First-principles data

[r²SCAN+U] Cu2NiGeO4 (space group Fmm2): Js = 0.26 T, spin polarization at EF = -84 %
[r²SCAN+U] BaIn2UBr8 (space group P2/m): Js = 0.047 T
[r²SCAN+rVV10] monoclinic ReKBr6 (space group C2/c): Js = 0.096 T, spin polarization at EF = 100 %
[r²SCAN+U] Rb3LiPu2O6 (space group C2/m): Js = 0.45 T
[r2SCAN] tetragonal Ni12CoCr3 (space group P4/mmm): Js = 0.92 T, spin polarization at EF = -2 %
[r²SCAN+U+rVV10] monoclinic InCu2Cl6 (space group C2/c): Js = 0.056 T, spin polarization at EF = -100 %
[r2SCAN] monoclinic CrCoNaSe3 (space group P2_1/m): Js = 0.008 T, spin polarization at EF = 53 %
[r2SCAN] Na6NpO6 (space group R-3): Js = 0.065 T
[r²SCAN+rVV10] orthorhombic NpPb2S4 (space group Pbam): Js = 0.19 T
[r²SCAN+rVV10] monoclinic PuPa2Rb3Te6 (space group C2/m): Js = 0.23 T, spin polarization at EF = 100 %
[r²SCAN+U+rVV10] cubic NiRb2Br6 (space group Fm-3m): Js = 0.001 T, spin polarization at EF = 65 %
[r²SCAN+rVV10] triclinic Nb2F13 (space group P-1): Js = 0.058 T
[r2SCAN] Fe3Pt (space group Immm): Js = 2.07 T, spin polarization at EF = -63 % [observed: Fe0.75Pt0.25 (Pm-3m): saturation moment per atom 2.15 μB]
[r2SCAN] cubic AlGaCa4 (space group F-43m): Js = 0.062 T, spin polarization at EF = -63 %
[r2SCAN] orthorhombic PtCoCrV (space group Pmmm): Js = 0.59 T, spin polarization at EF = -3 %
[r2SCAN] EuFe4P12 (space group Im-3): Js = 0.26 T, spin polarization at EF = 84 %
[r2SCAN] tetragonal VAc3N5 (space group I4/mcm): Js = 0.078 T, spin polarization at EF = -90 %
[r²SCAN+U] cubic Ni2RbF6 (space group Fd-3m): Js = 0.27 T, spin polarization at EF = 100 %
[r2SCAN] cubic PdCo4Hf (space group F-43m): Js = 0.95 T, spin polarization at EF = -64 %
[r2SCAN] Fe2Ni3Rh3 (space group Pmmm): Js = 1.28 T, spin polarization at EF = -32 %
[r2SCAN] orthorhombic Mn2TeSe2 (space group Immm): Js = 0.79 T, spin polarization at EF = 100 %
[r2SCAN] Co5Ni6Rh (space group Cmmm): Js = 1.31 T, spin polarization at EF = -56 %
[r2SCAN] triclinic AmHP4O12 (space group P-1): Js = 0.30 T
[r2SCAN] Pd14PtAl (space group Amm2): Js = 0.20 T, spin polarization at EF = -53 %